First-principles data

r2SCAN run on Ba3Ga3NbSi2O14 (P321) finished: average volume per atom = 14.3 Å3/atom
r2SCAN run on L10 TiIr finished: average volume per atom = 14.9 Å3/atom; vs measured: volume = 14.74 Å³/atom (diffraction)
r²SCAN+rVV10 run on TlMnZrTe3 (Cmcm, orthorhombic) finished: average volume per atom = 28.9 Å3/atom
PBEsol run on Ba2SrCu3O6 (C2/m, monoclinic), +1.6% equibiaxial strain in (100) finished: average volume per atom = 14.4 Å3/atom